Computed values

* Co5Ni3Ru2 (space group Amm2): HSE06 net moment 1.43 μB/atom
* monoclinic CaLaCrMoO6 (space group Pc, No. 7): r2SCAN+U net moment 0.10 μB/atom
* Ti2TaO6 (space group C2/m): r2SCAN+U net moment 0.00 μB/atom
* orthorhombic EuYbInS4 (space group Pnma, No. 62): r2SCAN+rVV10 net moment 0.86 μB/atom
* monoclinic GaV3O9 (space group C2/c, No. 15): r2SCAN net moment 0.00 μB/atom
* rhombohedral BiNi7S16 (space group R-3, No. 148): r2SCAN net moment 0.08 μB/atom
* tetragonal ordered MgSn0.5Ge0.5P2 (space group I-4, No. 82): HSEsol net moment 0.00 μB/atom
* triclinic Cu5Mn2O10 (space group P-1, No. 2): r2SCAN+U net moment 0.00 μB/atom
* orthorhombic Li2Cr2O7 (lithium dichromate) (space group Fdd2, No. 43): r2SCAN+rVV10 net moment 0.00 μB/atom
* Ni3V2O8 (space group Cmce): BEEF-vdW net moment 0.15 μB/atom
* BaO2 (space group Pa-3): r2SCAN net moment 0.00 μB/atom
* Pb2MnSnBr8 (space group P2/m): r2SCAN+U+rVV10 net moment 0.00 μB/atom
* tetragonal Ti3Co5Al2(1 1 0) (space group P4/mmm, No. 123), 4.1 Å thick film: r2SCAN+rVV10 (remark: doubtful) net moment 0.24 μB/atom
* tetragonal Sr3V2O6 (space group I4/mmm, No. 139): PBEsol net moment 0.23 μB/atom
* BeB2C2 (space group Pmmn): r2SCAN net moment 0.00 μB/atom
* orthorhombic Ca3Ni2O7 (space group Cmc21, No. 36): r2SCAN+U net moment 0.00 μB/atom
* hexagonal ScMgAg (space group P-62m, No. 189): r2SCAN net moment 0.00 μB/atom
* Sc6SbTe2 (space group Pnma): r2SCAN net moment 0.06 μB/atom
* Mn3GeC (space group Cmcm): r2SCAN net moment 0.00 μB/atom
* orthorhombic ordered KMg0.5Zn0.5As (space group Ibam, No. 72): r2SCAN+rVV10 net moment 0.00 μB/atom
* ZnV2O6 (space group P-1): r2SCAN+U net moment 0.00 μB/atom
* tetragonal CsAlSi (space group P4/nmm, No. 129): r2SCAN+rVV10 net moment 0.00 μB/atom
* tetragonal TaFe2Rh (space group I4/mmm, No. 139): HSEsol (remark: doubtful: it relaxed to a cell whose proportions differ from the given one's by over 8%) net moment 1.27 μB/atom
* cubic GdNi4In (space group F-43m, No. 216), constrained to the UNi4In lattice: PBEsol net moment 1.16 μB/atom; vs experimental value: unstrained GdNi4In (F-43m): saturation moment per atom = 1.15 μB (powder, 2 K, SQUID magnetometry)
* FeCo6Al5 (space group P4/mmm): r2SCAN net moment 0.00 μB/atom
* triclinic NaTiVTe4 (space group P1, No. 1): r2SCAN+rVV10 net moment 0.32 μB/atom
* hexagonal ZrCoC(10-10) (space group P-62m, No. 189), 5.1 Å thick film: PBEsol net moment 0.06 μB/atom
* monoclinic Cs4ZnSe4 (space group P21/m, No. 11): r2SCAN+rVV10 net moment 0.00 μB/atom
* Ti6Fe7Zn5 (space group R-3m): r2SCAN net moment 0.49 μB/atom
* Hf10VSb5 (space group I422): r2SCAN net moment 0.00 μB/atom
* orthorhombic Mg2Si5N8 (space group Pmn21, No. 31): r2SCAN net moment 0.00 μB/atom
* La5Mg4Ga4 (space group I4/m): r2SCAN net moment 0.17 μB/atom